Simulation summary

[PBEsol] AlB2-type YB₂, pressurized to 4 GPa: entropy (298.15 K) = 44.79 J/(mol K)
[PBEsol+DMFT at 600 K with a fixed double counting] Ti₄As₃ (I4̄3d): relative DMFT spectral weight of the magnetic ions at the poorer gap edge (taken as 0 for no gap or a gap set by a wide band) = 0.0 %, electronic heat capacity coefficient by DMFT = 18.9 mJ/(mol K²)
[PET-OMAD-S (machine-learned potential)] AlB2-type VB2 (P6/mmm): mean coefficient of linear thermal expansion at room temperature = 5.233 10⁻⁶/K, mean Gruneisen parameter ⟨γ⟩ (300 K) = 1.345, constant-pressure heat capacity (Cp) at room temperature = 45.51 J/(mol K), entropy (298.15 K) = 31.98 J/(mol K); vs lab value: linear thermal expansion coefficient = 7.6 10⁻⁶/K, heat capacity = 46.98 J/(mol K) (298 K), standard entropy = 30.12 J/(mol K) (298.15 K)
[harmonic phonons (r²SCAN+rVV10, with PBE+U's Born charges)] AlNiKF₆ (P312), element: F: upper edge divided by lower edge of the lowest-frequency gap in the r2SCAN phonon spectrum (set to 1 without a gap) = 1.08, E_ZPE (r2SCAN) = 58.0 meV/atom, vibrational entropy S_vib at 298 K (r2SCAN) = 200.7 J/(mol K), harmonic vibrational heat capacity at 298 K calculated with r2SCAN = 180.9 J/(mol K), r2SCAN F-projected mean phonon frequency ⟨ω⟩ = 328 cm⁻¹, RMS displacement of F along one axis at 298 K (r2SCAN) = 0.124 Å
[PBEsol] Ta3TiC4 (Pm-3m): mean coefficient of linear thermal expansion at room temperature = 5.050 10⁻⁶/K, mean Gruneisen parameter ⟨γ⟩ (300 K) = 1.778, constant-pressure heat capacity (Cp) at room temperature = 146.16 J/(mol K), entropy (298.15 K) = 143.76 J/(mol K)
[PBEsol] MgHgSe₂ (R3m): wavenumber of the lowest-lying optical phonon at the Brillouin zone centre (negative if imaginary) = 31.25 cm⁻¹, mean coefficient of linear thermal expansion at room temperature = 3.332 10⁻⁶/K, mean Gruneisen parameter ⟨γ⟩ (300 K) = 0.342, constant-pressure heat capacity (Cp) at room temperature = 94.76 J/(mol K), entropy (298.15 K) = 165.40 J/(mol K)
[PET-OMAD-S (machine-learned potential)] NbAs (I4₁md): wavenumber of the lowest-lying optical phonon at the Brillouin zone centre (negative if imaginary) = 139.4 cm⁻¹, mean coefficient of linear thermal expansion at room temperature = 7.626 10⁻⁶/K, mean Gruneisen parameter ⟨γ⟩ (300 K) = 1.571, constant-pressure heat capacity (Cp) at room temperature = 46.58 J/(mol K), entropy (298.15 K) = 57.28 J/(mol K); vs lab value: heat capacity = 46.08 J/(mol K) (Weyl semimetal phase, single crystal, 300 K, thermal relaxation calorimetry)
[PET-OMAD-S (machine-learned potential)] LuN (Fm-3m): mean coefficient of linear thermal expansion at room temperature = 19.49 10⁻⁶/K, mean Gruneisen parameter ⟨γ⟩ (300 K) = 3.316, constant-pressure heat capacity (Cp) at room temperature = 43.86 J/(mol K), entropy (298.15 K) = 49.18 J/(mol K)